Calculated properties

- Ni2CuAl5 (P2), on the lattice of Ni2AgAl5: PBEsol+DMFT Sommerfeld parameter γ 7.032 mJ/(mol K²)
- CoPt2Pd2 (I4/mmm): PBEsol+DMFT Sommerfeld parameter γ 51.20 mJ/(mol K²)
- Mn2VSi (F-43m): PBEsol+DMFT Sommerfeld parameter γ 57.28 mJ/(mol K²)
- CoNi2Ga (P4/mmm): PBEsol+DMFT Sommerfeld parameter γ 76.24 mJ/(mol K²)
- ScTiCo2 (P4/mmm), (110)-oriented surface, 4.2 Å film: PBEsol+DMFT Sommerfeld parameter γ 13.432 mJ/(mol K²)
- K2Na2CuPdS4 (Cm): PBEsol+DMFT Sommerfeld parameter γ 7.45 mJ/(mol K²)
- PdAuIn2 (P-3m1): PBEsol+DMFT Sommerfeld parameter γ 4.148 mJ/(mol K²)
- delafossite PdCoO2 (R-3m), at 7.5 GPa: PBEsol+DMFT Sommerfeld parameter γ 1.276 mJ/(mol K²); vs lab value: PdCoO2 (R-3m) at ambient pressure: Sommerfeld coefficient 1.28 mJ/(mol K²)
- A15 trichromium silicide (Cr3Si), +1% biaxial strain in the (001) plane: PBEsol+DMFT Sommerfeld parameter γ 8.188 mJ/(mol K²)
- CaNi2As2 (P4/nmm): PBEsol+DMFT Sommerfeld parameter γ 8.790 mJ/(mol K²); vs lab value: CaNi2As2 (I4/mmm): Sommerfeld coefficient 9.3 mJ/(mol K²) (from 2 to 10 K, from the heat capacity, on a single crystal)
- NbAl2C2 (R-3m): PBEsol+DMFT Sommerfeld parameter γ 3.185 mJ/(mol K²)
- MAX-phase Ti2GaC, -1.5% biaxial strain in the (11-20) plane: PBEsol+DMFT Sommerfeld parameter γ 3.684 mJ/(mol K²)